[PET-OMAD-S (machine-learned potential)] B2 CaTl: average linear thermal expansion coefficient at 300 K = 21.20 10⁻⁶/K, Grüneisen parameter at 300 K = 1.525, C_p(300 K) = 50.14 J/(mol K), standard entropy at 298.15 K = 96.10 J/(mol K)
[PBEsol, harmonic] LiNbO3-type LiUO3: most negative phonon frequency (PBEsol, 0 if no imaginary modes) = 0 cm^-1, lowest Γ-point optical phonon frequency (PBEsol, negative if imaginary) = 84 cm^-1, vibrational heat capacity at 298 K from PBEsol harmonic phonon calculations = 102.0 J/(mol K)
[a learned potential, harmonic, at constant volume, on a structure that the potential relaxed and DFT didn't] LiSrAlAs2 (I-4m2, No. 119), element: Sr: lattice specific heat C_v at 298 K (harmonic phonons, ML potential) = 112.0 J/(mol K)
[PBEsol] RuIr (P-3m1, No. 164): lowest optical phonon frequency at Γ (imaginary shown as negative) = 101.0 cm^-1, average linear thermal expansion coefficient at 300 K = 5.813 10⁻⁶/K, linear thermal expansion coefficient perpendicular to the c axis at 300 K = 5.168 10⁻⁶/K, α_c at 300 K = 7.103 10⁻⁶/K, Grüneisen parameter at 300 K = 2.229, C_p(300 K) = 48.50 J/(mol K)
[a learned potential, harmonic, at constant volume, on a structure that the potential relaxed and DFT didn't] BaSr2As2 (P-3m1, No. 164), element: Sr: lattice specific heat C_v at 298 K (harmonic phonons, ML potential) = 121.5 J/(mol K)
[PET-OMAD-S (machine-learned potential)] alpha-WC: standard entropy at 298.15 K = 32.24 J/(mol K); vs lab value: standard entropy 32.38 J/(mol K) (298 K)
[PBE] rock-salt RbBr (Fm-3m, No. 225): average linear thermal expansion coefficient at 300 K = 43.97 10⁻⁶/K, Grüneisen parameter at 300 K = 1.653, C_p(300 K) = 52.70 J/(mol K), standard entropy at 298.15 K = 111.50 J/(mol K); vs lab value: linear thermal expansion coefficient 39 10⁻⁶/K (295 K, compiled room-temperature measurements), Grüneisen parameter 1.45 (rock-salt, single crystal, 270 K, from measured expansion, with interpolated compressibility), heat capacity 52.84 J/(mol K) (298 K), standard entropy 108.3 J/(mol K) (298.2 K, heat capacity integration)
[PBE] BeTe (F-43m): average linear thermal expansion coefficient at 300 K = 7.961 10⁻⁶/K, Grüneisen parameter at 300 K = 0.903, C_p(300 K) = 41.74 J/(mol K), standard entropy at 298.15 K = 53.18 J/(mol K); vs lab value: linear thermal expansion coefficient 7.66 10⁻⁶/K (zinc blende, 300 K)
[PBEsol] sphalerite-type CdTe: average linear thermal expansion coefficient at 300 K = 5.444 10⁻⁶/K, Grüneisen parameter at 300 K = 0.576, C_p(300 K) = 48.84 J/(mol K), standard entropy at 298.15 K = 94.88 J/(mol K); vs lab value: linear thermal expansion coefficient 4.9 10⁻⁶/K (300 K), Grüneisen parameter 0.52 (high-temperature value, thermal expansion), heat capacity 50.4 J/(mol K) (cubic), standard entropy 23 cal/(mol K) (300 K)
[PBEsol, harmonic] KNbB2O6 (Cc): upper bound over lower bound of the lowest phononic bandgap from DFT-PBEsol (taken as 1 without a gap) = 1.25, PBEsol zero-point energy = 92.9 meV atom⁻¹, vibrational entropy at 298 K (PBEsol) = 196 J/(mol K)
[PBEsol+DMFT at 600 K] 4H hexagonal perovskite BaRhO3: magnetic-ion contribution to the states at the poorer edge of the DMFT gap (0 if there is no gap or a wide band sets it) = 0.0 %, electronic heat capacity coefficient by DMFT = 22.5 mJ/(mol K²)
[PBEsol, harmonic, at constant volume] half-Heusler ZrPdPb: vibrational heat capacity at 298 K from PBEsol harmonic phonon calculations = 71.7 J/(mol K)
[PET-OMat, quasi-harmonic to first order, at constant pressure (on a structure that the potential relaxed and DFT didn't)] Dy2NiAs2 (R-3m, No. 166): constant-pressure heat capacity at 300 K from a machine-learning potential = 121.5 J/(mol K)
[PBEsol] GaAlSb2 (R3m, No. 160): lowest optical phonon frequency at Γ (imaginary shown as negative) = 44.44 cm^-1, average linear thermal expansion coefficient at 300 K = 5.668 10⁻⁶/K, linear thermal expansion coefficient perpendicular to the c axis at 300 K = 5.549 10⁻⁶/K, α_c at 300 K = 5.907 10⁻⁶/K, Grüneisen parameter at 300 K = 0.672, C_p(300 K) = 93.48 J/(mol K)
[PET-OMat, harmonic, on a structure that the potential relaxed and DFT didn't] DyTaN2 (P63/mmc, No. 194): upper-to-lower edge frequency ratio of the lowest phonon band gap (machine-learning potential, 1 if no gap) = 2.11, zero-point energy from a machine-learned potential = 63.3 meV atom⁻¹, S_vib (298 K, MLIP) = 83.6 J/(mol K)
[PET-MAD, harmonic (on a structure that the potential relaxed and DFT didn't)] Pb3O4 (Pbam, No. 55): upper-to-lower edge frequency ratio of the lowest phonon band gap (machine-learning potential, 1 if no gap) = 1.09, zero-point energy from a machine-learned potential = 44.6 meV atom⁻¹, S_vib (298 K, MLIP) = 213.5 J/(mol K), lattice specific heat C_v at 298 K (harmonic phonons, ML potential) = 151.2 J/(mol K); vs lab value: Pb3O4 (tetragonal, P42/mbc): standard entropy 211 J/(mol K), heat capacity 147.02 J/(mol K) (298 K)